Computed values

## Zr-Co-Zn compound Zr2CoZn3 (space group R-3m, #166)
r2SCAN with spin–orbit coupling results
μ_orb of Co (spins ∥ c): 0.080 μ_B
orbital moment per Co atom (M ∥ a): 0.080 μ_B

## HfCo4As2 (space group P42/mnm)
r2SCAN meta-GGA results
mean Hf Bader volume: 13.7 Å³
mean Co Bader volume: 11.2 Å³
mean As Bader volume: 16.9 Å³

## BiSnSbO6 (space group P-31c), self-trapped electron
r2SCAN meta-GGA results
remark: no self-trapped carrier was found
trapping energy E_trap: 0.00 eV

## akimotoite (MgSiO3) (space group R-3, #148)
r2SCAN meta-GGA results
largest phonon frequency in the Brillouin zone: 949 cm⁻¹
maximum longitudinal phonon frequency at the Gamma point: 949 cm⁻¹
phonon band center: 504 cm⁻¹
equivalent Debye temperature for the first phonon frequency moment: 968 K
widest gap in the phonon density of states: 0 cm⁻¹
zero-point vibrational energy: 93.8 meV/atom
measured: Debye temperature = 943 K (from elastic constants, from the density and sound velocities measured by Weidner and Ito)

## cobalt tin silicide CoSn2Si2 (space group P-3, #147)
r2SCAN meta-GGA results
average volume per atom: 20.5 A^3/atom

## LaGaSe2 (space group Cm)
r2SCAN+rVV10 results
bulk modulus B_0: 62 GPa

## zinc indium aluminum oxide ZnInAlO4 (space group Cmcm, #63), zinc antisite on the indium site, growth conditions giving the lowest defect formation energy
r2SCAN with HSE06 band edges results
remark: further charges may be stable
formation energy in the 0 charge state with the Fermi level at the valence band maximum: 1.59 eV
formation energy in the -1 charge state with the Fermi level at the valence band maximum: 2.74 eV

## Pt-Al compound Pt5Al2 (space group Ibam, #72)
r2SCAN meta-GGA results
average volume per atom: 15.0 A^3/atom

## barium palladium phosphide BaPdP (space group I4_1md, #109), (100) slab, film 4.4 angstroms in thickness
r2SCAN meta-GGA results
E_vac − E_F: 1.92 eV

## ordered Zr0.5Ti0.5O2 (space group I4_1/a, #88), hole-type charge carriers
HSE06 with spin–orbit coupling results
maximum power factor per unit relaxation time (PF/τ) at room temperature: 16 ×10¹⁰ W/(m K² s)
maximum power factor per unit relaxation time (PF/τ) at 600 K: 38 ×10¹⁰ W/(m K² s)
maximum power factor per unit relaxation time (PF/τ) at 900 K: 45 ×10¹⁰ W/(m K² s)

## WTe3O9 (space group P31c, #159)
r2SCAN+rVV10 results
magnetic moment per atom: 0.00 μ_B/atom

## copper tantalum niobium selenide Cu6TaNbSe8 (space group F-43m, #216)
r2SCAN meta-GGA results
static ε_r: 7.0

## B8SbAs5P2 (space group Pm, #6), interstitial hydrogen
r2SCAN, against HSE06's band edges results
donor depth below E_c: 1.64 eV
acceptor level above the VBM: 0.58 eV
deepest defect level measured from the nearest band edge: 0.58 eV
formation energy of H_i⁺ at the VBM: 2.58 eV

## iron titanium ruthenium oxide FeTiRuO6 (space group P-31c, #163)
r2SCAN+U results
K/μ: 1.93
longitudinal speed of sound: 7.85 km/s
v_t: 4.35 km/s
mean acoustic wave velocity: 4.85 km/s
Debye temperature θ_D: 661 K
minimum lattice thermal conductivity: 1.9 W/m-K

## SrGeSe2 (space group Pmc2_1, #26)
HSE06 hybrid DFT results
theoretical E_g (direct): 1.23 eV

## LiAgCuMg4In2AlS10 (space group P2_1, #4)
HSE06 hybrid DFT results
theoretical band gap: 2.53 eV

## Cs2K2OCl2 (space group I4/mmm)
r2SCAN+rVV10 results
mean net atomic charge of Cs from Bader analysis: 0.80 e
mean net atomic charge of K from Bader analysis: 0.80 e
mean net atomic charge of O from Bader analysis: -1.48 e
mean net atomic charge of Cl from Bader analysis: -0.86 e

## lead cadmium sulfide Pb2CdS3 (space group Immm, #71), (100) slab, film 4.0 angstroms in thickness
r2SCAN meta-GGA results
specific surface energy: 0.25 J/m^2

## cesium yttrium tin iodide CsYSnI6 (space group P312, #149)
r2SCAN with spin–orbit coupling results
r2SCAN gap with SOC: 2.75 eV

## barium aluminum germanide Ba3Al2Ge4 (space group C2/m, #12)
r2SCAN meta-GGA results
magnetic moment per atom: 0.00 μ_B/atom

## WO(P2O7) (space group C2/m, #12), O–P antisite pair, charge: 0
r2SCAN+rVV10 results
remark: ends as another defect, in which an exchanged atom lies far from the site that it was given
energy cost of swapping two nearby atoms: 9.04 eV

## Ti-W-Rh compound TiWRh6 (space group P-6m2, #187)
r2SCAN meta-GGA results
stiffness coefficient c11: 488 GPa
stiffness coefficient c12: 178 GPa
stiffness coefficient c13: 171 GPa
stiffness coefficient c33: 537 GPa
stiffness coefficient c44: 118 GPa

## La4SiN2 (space group Cmcm, #63)
r2SCAN meta-GGA results
shear modulus: 36.7 GPa
elastic modulus: 94.9 GPa
Poisson's ratio ν: 0.29
density ρ: 6.29 g/cm³
bulk modulus of elasticity: 76.7 GPa
A^U: 0.06

## Sc-Ir-Ga compound ScIr2Ga (space group P4/mmm, #123)
r2SCAN meta-GGA results
mean net atomic charge of Sc from Bader analysis: 1.62 e
mean net atomic charge of Ir from Bader analysis: -1.20 e
mean net atomic charge of Ga from Bader analysis: 0.77 e